Formula & Symmetry & System & Theory & Remark & Result & experiment \\
\hline
CuInSSe & I212121 & -1.5% uniaxial strain along [001] & r2SCAN & - & lowest q = 0 optical phonon frequency ν_opt (minus sign if imaginary) 61.15 cm⁻¹ & - \\
CaPb2O3 & Pnma & - & derived from AMSET without the carriers' screening of phonons (r2SCAN's bands fitted to HSE06's, with spin-orbit coupling), and from the phonons' Boltzmann equation (r2SCAN) & - & dimensionless figure of merit at 600 K, optimized over hole concentration, with the phonon thermal conductivity scaled from 300 K 0.080 & - \\
monoclinic Rb5SrNbP4 & Cc & - & r2SCAN+rVV10 & - & hole mass along an axis tilted 14° from [10−1] 2.5 mₑ; effective mass of holes in the b direction 4.5 mₑ; effective hole mass along a direction tilted 22° from the normal to the a–b plane 5.0 mₑ & - \\
ScMg3Au2 & Pmc21 & - & r2SCAN & - & unscreened plasma energy of the conduction electrons 3.87 eV; lowest principal unscreened plasma frequency 3.09 eV; lowest plasmon frequency 11.53 eV; plasmonic figure of merit −ε′/ε″ at 633 nm 0.65; absorptance averaged over the solar spectrum in the opaque limit 31 %; T_vis of a 10 nm film 25 % & - \\
alpha-CuInSe2 & - & positive charge carriers (holes) & r2SCAN with spin–orbit coupling & The undoped crystal's own electrons and holes change the coefficient by 10 μV/K or more up to 10¹⁹ per cm³ at 300 K, up to 10²⁰ at 600 K and up to 10²⁰ at 900 K, and the second set's often at heavier doping and lower temperature too. Those values, of which some even have their sign reversed, hang on the gap, and on giving electrons and holes the same relaxation time. r2SCAN can close a real gap & thermopower at 600 K for a doping level of 1e+18 cm⁻³ -57 uV/K; thermopower at 600 K for a doping level of 1e+19 cm⁻³ 49 uV/K; thermopower at 600 K for a doping level of 1e+20 cm⁻³ 252 uV/K; thermopower at 600 K for a doping level of 1e+21 cm⁻³ 122 uV/K & - \\
cubic LiPtAl2 & Fm-3m & - & r2SCAN & - & wavelength of the dip in R(λ) 520 nm; reflectivity at the dip wavelength 5 % & - \\
tetragonal ZnAs2 & I4_122 & - & r2SCAN & - & Zn 3d PDOS per atom integrated over occupied states 10; mean energy of the filled zinc 3d states measured from the valence band edge -6.86 eV; As 4s PDOS per atom integrated over occupied states 1.8; mean energy of the filled arsenic 4s states measured from the valence band edge -10.42 eV; As 4p PDOS per atom integrated over occupied states 3.7; mean energy of the filled arsenic 4p states measured from the valence band edge -2.88 eV & - \\
tetragonal CsAgTe & P4/nmm & - & PBEsol & - & electron effective mass m* 0.21 mₑ & - \\
tetragonal CuIn2AsS2 & I-4m2 & native Cu interstitial & the study of a defect (r2SCAN, against HSE06's band edges) & - & defect formation energy for a midgap Fermi level, minimized over the allowed atomic chemical potentials 0.85 eV; formation energy of the interstitial with the Fermi level at midgap, referenced to the pure element 0.85 eV & - \\
monoclinic Li4PtGeO6 & C2 & - & r2SCAN & - & electron DOS mass m_de 6.1 mₑ; electron effective density of states (Nc) at 300 K 3.8e+20 cm⁻³; spacing of the two lowest CBs 0.18 eV; effective hole mass 3.1 mₑ; density-of-states mass m_d* for holes 3.2 mₑ; effective DOS N_v (T = 300 K) 1.4e+20 cm⁻³ & - \\
Fe3O4(111)/Cu2MgSiS4(110) interface & - & - & r2SCAN+rVV10 with HSE06 band edges & this method failed a lab check: a barrier's change between two metals on one substrate & Schottky barrier Φ_n 2.33 eV; Schottky barrier Φ_p 0.78 eV & - \\
Rb2K2HgP2 & R-3m & - & r2SCAN+rVV10 & - & effective mass of conduction electrons within the a–b plane 0.35 mₑ; electron effective mass along the c axis 0.28 mₑ & - \\
orthorhombic NbPt2 & Immm & - & MACE-MPA-0 (machine-learned potential) & - & volume per atom 16 Å³/atom & volume 15.60 Å³/atom (diffraction) \\
orthorhombic ZrAsSe & Immm & - & HSE06 & - & lowest q = 0 optical phonon frequency ν_opt (minus sign if imaginary) 84.36 cm⁻¹ & - \\
tetragonal Nb8Ni & I4/mmm & - & AM05 & - & density of states N(E) averaged over approximately E_F ± 0.2 eV 1.001 states/eV per atom & - \\
monoclinic Al3As2Sb & Pm & neutral vacant Sb site (site 1 of 2), relative to the pure elements, supercell of 48 atoms & PBEsol & - & energy of formation 2.9 eV & - \\